DFT results

Compound, Space group, Case, Theory, Remark, Result, observed
Ba4Bi2O9, P63/mmc, -, derived from DFT (r2SCAN), -, E_g (r2SCAN starting point of G0W0) 2.40 eV, -
RhTiAs, "F4̄3m, #216", -, r2SCAN shifted to the HSE06 gap, -, "optical absorption coefficient for vertical transitions at a wavelength of 589 nm 0.00 per μm; ideal solar cell efficiency η (thickness L = 0.5 μm, direct absorption) 9.4 %", -
HgNa₃F₆, "R3, #146", -, r2SCAN meta-GGA, -, DOS(E_F) 0.87 per eV per atom, -
In₂Ag₂Te₃S(110) slab, "C2, #5", "Ag termination above Te, from the bulk band edges", HSE06 hybrid DFT, -, surface IP 5.58 eV, -
LiBiSnCl6, P-31c, -, r2SCAN+rVV10, -, number of 3p electrons per chlorine atom in filled states 5.5; DOS-weighted average of E − E_VBM over occupied Cl 3p states -2.70 eV, -
Rh₅WTi₆, "Cmmm, #65", -, r2SCAN meta-GGA, -, DOS(E_F) 0.92 per eV per atom, -
CuNiMo, "P6̄m2, #187", "neutral Mo-on-Ni antisite defect, vs. pure elements, 36 atoms/cell", HSE06 hybrid DFT, doubtful: it includes the strain energy of another functional's geometry, ΔE_f 1.83 eV, -
RbMnO2, P-1, -, r2SCAN+U and HSE06, -, high-frequency relative permittivity 3.28; lattice contribution to the permittivity ε_latt 4.64; refractive index (RI) 1.81; linear birefringence 0.375; reflectance in the transparent region below the gap 0.083; high-frequency polarizability α_∞ 7.09 Å³ per formula unit, -
La2Pt4Al3, Cmce, -, r2SCAN meta-GGA, -, plasma frequency 2.69 eV; root-mean-square Fermi velocity 3.39 ×10⁵ m/s; product of electrical resistivity ρ and carrier mean free path λ 25.1 ×10⁻¹⁶ Ω m²; lowest Drude plasma frequency 2.39 eV; ħω_p (max) 3.13 eV; product of resistivity and electron mean free path along the most favourable axis 17.9 ×10⁻¹⁶ Ω m², -
HgCu₂SiTeS₃(110) slab, "Cm, #8", "a half-occupied layer of Hg termination above S, from the bulk band edges", r2SCAN meta-GGA, -, surface IP 5.04 eV, -
C₇H₇NO₃S, "P1̄, #2", -, r2SCAN+rVV10, -, "ratio of bulk modulus to shear modulus 2.35; longitudinal sound velocity v_L 3.77 km/s; shear sound velocity 1.96 km/s; Debye-averaged speed of sound 2.20 km/s; T_Debye 308 K; κ_L,min 0.95 W/(m·K)", -
SrSe4, Cmmm, -, r2SCAN meta-GGA, -, average DOS within approximately ±0.2 eV of the Fermi level 0.506 states/eV per atom, -
CrMo₅V₂, "Pbam, #55", -, r2SCAN meta-GGA, -, V/N 14.6 A^3/atom, -
a-Al₀.₅N₀.₅, -, "Al-site Ni, mean of the individual site values", HSE06 hybrid DFT, this method missed its lab check in oxides; a learned potential made the glass; only 3 of 6 sites gave a value, "unrelaxed charge transition level from E_VBM, -1 → 0 in the -1 geometry 0.42 eV; vertical trap depth below the conduction band edge for q = -1 → 0 3.16 eV", -
ZnPdSr, "P6̄m2, #187", -, PET-OMat-S (machine-learned potential), -, single-crystal elastic constant C44 21.13 GPa; Hill-averaged Poisson ratio 0.343; polycrystalline longitudinal elastic wave velocity v_l 3.427 km/s; transverse wave speed c_T in a polycrystalline solid 1.675 km/s; Debye temperature Θ_D from the average sound velocity 192.5 K, -
Ca2MnGaSe5, Cmc21, -, r2SCAN meta-GGA, -, 3d-projected local density of states at the Fermi level per eV per calcium atom 0.029; 3d-projected local density of states at the Fermi level per eV per manganese atom 0.35; 4s-projected local density of states at the Fermi level per eV per gallium atom 0.002; 4p-projected local density of states at the Fermi level per eV per gallium atom 0.014; 4p-projected local density of states at the Fermi level per eV per selenium atom 0.25, -
CsPbBeCl5, C2/c, -, r2SCAN+rVV10, -, minimum beryllium–chlorine bond distance d_min 2.04 Å; minimum lead–chlorine bond distance d_min 2.74 Å; minimum cesium–chlorine bond distance d_min 3.24 Å, -
perovskite SrHfS3, Pnma, -, HSE06 hybrid DFT, -, computed direct gap E_g^dir 1.51 eV; bandgap calculated with spin–orbit coupling (SOC) 1.51 eV; computed lowest direct energy gap with spin–orbit effects 1.51 eV, -
AgYTe₂, "P4̄2₁m, #113", Y-on-Ag antisite defect, HSE06 hybrid DFT, -, E(+2/+1) - E_VBM 1.05 eV; E_CBM - E(+2/+1) 0.40 eV; E(+1/0) - E_VBM 1.37 eV; E_CBM - E(+1/0) 0.08 eV, -
Pd₂La₂O₅, "P4₂/m, #84", "vacancy on the Pd sublattice, under the most favorable growth conditions for the defect", r2SCAN with HSE06 band edges, further charges may be stable, E_form (E_F at midgap) 1.25 eV, -
"Ga₀.₄₃₇₅Al₀.₅₆₂₅Sb/Ga₀.₆₈₇₅Al₀.₃₁₂₅Sb heterojunction, (001) orientation, at the in-plane lattice constant of GaSb", -, -, HSE06 with spin–orbit coupling, -, barrier height for electrons going from Ga0.4375Al0.5625Sb to Ga0.6875Al0.3125Sb -0.138 eV; barrier height for holes going from Ga0.4375Al0.5625Sb to Ga0.6875Al0.3125Sb -0.110 eV; computed E_g(Ga0.4375Al0.5625Sb) 1.23 eV; computed E_g(Ga0.6875Al0.3125Sb) 0.984 eV, -
NiNa₂IO₆, "C2/m, #12", -, r2SCAN meta-GGA, -, worst-axis ρ_0λ 32.0 ×10⁻¹⁶ Ω m²; current spin polarization -100 %, -
BaGa4Zn3, P4/mmm, -, r2SCAN meta-GGA, -, calculated density 6.291 g/cm^3; average nearest-neighbour interatomic distance 2.711 Å; lattice constant a 4.451 Å; cell parameter along the c axis 8.159 Å; average distance from the Zn site to its first coordination shell 2.621 Å, -
Zn₄RbAs₃, "P4/mmm, #123", +0.5% (001) biaxial strain, HSE06 hybrid DFT, -, computed VBM–CBM gap 0.58 eV, "unstrained Zn4RbAs3 (P4/mmm): band gap 0.58 eV (polycrystal, Arrhenius fit of intrinsic resistivity above 595 K)"
Sc₅O₂, "C2/c, #15", -, r2SCAN meta-GGA, -, maximum local magnetic moment 0.27 Bohr magnetons; saturation magnetization 0.00 T; magnitude of the spin polarisation of the Fermi-level density of states 0.00 %, -
NaAsTe₂, "R3m, #160", -, HSE06 hybrid DFT, -, computed direct band gap 1.605 eV, -
TaIr3Al2, P4/mmm, -, r2SCAN meta-GGA, -, average DOS within approximately ±0.4 eV of the Fermi level 0.280 states/eV per atom, -
In₅Ga₂As₃Bi₄, "R3m, #160", -, r2SCAN+SOC, doubtful: it includes the strain energy of another functional's geometry, formation energy from the elements -0.13 eV atom⁻¹, -
Ru₂TaTi, "P4/mmm, #123", -, r2SCAN meta-GGA, -, elastic constant C11 358 GPa; elastic constant C12 165 GPa; elastic constant C13 209 GPa; elastic constant C33 342 GPa; elastic constant C44 94.3 GPa; elastic constant C66 97.3 GPa, -
ordered Ga₁.₇₅Al₀.₂₅O₃, "P1̄, #2", "Al-site Mg, under the most favorable growth conditions for the defect", r2SCAN with HSE06 band edges, further charges may be stable, E_form (E_F at midgap) 1.10 eV, -
Ge₃N₄, "I4̄3d, #220", -, DD-RSH-CAM, -, computed direct band gap 4.063 eV, -
Nb₃AgO₈, "Ibam, #72", "interstitial H atom, at the chemical potentials of the host's decomposition phases", r2SCAN with HSE06 band edges, further charges may be stable, formation energy in the +1 charge state with the Fermi level at the valence band maximum -0.63 eV; formation energy in the -1 charge state with the Fermi level at the valence band maximum 5.51 eV, -